Computed values

In the lab, Na2B2Se7 (C2/c) shows a volume of 23.54 Å³/atom (diffraction). According to r2SCAN+rVV10, Na2B2Se7 in C2/c has a V/N of 23 Å³ per atom.
According to r2SCAN, Yb₂U₃O₂N₃ in I4/mmm has a V/N of 14 Å³ per atom.
According to r2SCAN, InAuPdSn in P3m1 has a V/N of 21 Å³ per atom.
According to PBEsol, Sc₅Zr₃In₄N₄ in P3m1 has a V/N of 17 Å³ per atom.
At the PET-MAD-S 1.6 (machine-learned potential) level, AlBP₂ in P-4m2 shows a V/N of 16 Å³ per atom.
Measurements on unstrained MoP (P-6m2) find a volume of 14.35 Å³/atom (diffraction). According to PET-OMat-S (machine-learned potential), MoP (molybdenum monophosphide) in P-6m2 (biaxial ε_∥ = +1.5%, (10-10) plane) has a V/N of 15 Å³ per atom.
According to r2SCAN, TlICl₄ in C2/c has a V/N of 40 Å³ per atom.
According to r2SCAN, GdCu₂ in P6/mmm has a V/N of 19 Å³ per atom.
Measurements on unstrained BP (F-43m) find a volume of 11.68 Å³/atom (diffraction). According to PET-OMat-S (machine-learned potential), cubic boron monophosphide (-2.4% [111] uniaxial strain) has a V/N of 12 Å³ per atom.
According to r2SCAN+rVV10, PbGa2Te4 in I-4 has a V/N of 33 Å³ per atom.
According to GFN1-xTB (tight binding), zincblende aluminum monophosphide in F-43m has a V/N of 21 Å³ per atom.
At the r2SCAN level, ThRhGe in P-6m2 shows a V/N of 21 Å³ per atom.
At the r2SCAN level, RbZnAsO₄ in P2₁ shows a V/N of 16 Å³ per atom.
Experiment gives LiAuSn (P63/mmc) a volume of 19.01 Å³/atom (diffraction). At the r2SCAN level, LiAuSn in P6₃/mmc shows a V/N of 19 Å³ per atom.
At the r2SCAN level, HfReOs in Imma shows a V/N of 17 Å³ per atom.
At the SevenNet-l3i5 (machine-learned potential) level, Co₂Cu in I4/mmm shows a V/N of 11 Å³ per atom.
According to PBEsol, Heusler Ni₂HfAl in Fm-3m has a V/N of 14 Å³ per atom.
At the PBE level, Hg₂ZnS₃ in I-4m2 shows a V/N of 25 Å³ per atom.
In experiments on Si (Fd-3m), the volume is 20.02 Å³/atom (300 K, diffraction). According to LDA, diamond cubic elemental silicon in Fd-3m has a V/N of 20 Å³ per atom.
At the MACE-MPA-0 (machine-learned potential) level, Ge₂SSe in C2/m shows a V/N of 21 Å³ per atom.
According to HSE06, BiOsO₄ in C2/c has a V/N of 13 Å³ per atom.
At the r2SCAN level, Fe₈Co₃Pd₅ in Pm-3m shows a V/N of 13 Å³ per atom.
Measurements on ZrPdSn (F-43m) find a volume of 21.05 Å³/atom (diffraction). According to HSE06, half-Heusler ZrPdSn has a V/N of 21 Å³ per atom.
According to r2SCAN, K2TaNbO6 in Cm (no spin) has a V/N of 13 Å³ per atom.
Experimentally, PdTe (P63/mmc) has a volume of 21.17 Å³/atom (diffraction). According to PBEsol, kotulskite (palladium monotelluride) in P6₃/mmc has a V/N of 21 Å³ per atom.
According to MACE-MPA-0 (machine-learned potential), B1 calcium monoselenide has a V/N of 27 Å³ per atom.
At the r2SCAN+rVV10 level, Ruddlesden–Popper Cs₂PbI₂Cl₂ shows a V/N of 43 Å³ per atom.
According to r2SCAN+rVV10, BaUMoO₇ in Cmcm has a V/N of 14 Å³ per atom.
In the lab, Ca (Fm-3m) at ambient pressure shows a volume of 43.34 Å³/atom (diffraction). At the PBEsol level, fcc calcium metal (at a pressure of 1.5 GPa) shows a V/N of 38 Å³ per atom.
At the r2SCAN level, Nb₃C₂S in R3m shows a V/N of 13 Å³ per atom.
Experiment gives PbHfO3 (Pbam) a volume of 13.97 Å³/atom (diffraction). According to r2SCAN, PbHfO3 in Imma (no spin) has a V/N of 14 Å³ per atom.
According to MACE-MPA-0 (machine-learned potential), Al₅BP₆ in P3m1 has a V/N of 19 Å³ per atom.